DFT results

| compound | space group | system | measured | method | volume [Å³/atom] |
|---|---|---|---|---|---|
| FeSi-type osmium monosilicide | P2_13, No. 198 | - | volume = 13.22 Å³/atom (diffraction) | DFT-PBEsol | 13.4 |
| B2 AuMg | - | -0.8% uniaxial deformation along [001] | unstrained AuMg (Pm-3m): volume = 17.48 Å³/atom (diffraction) | vdW-DF-cx | 17.4 |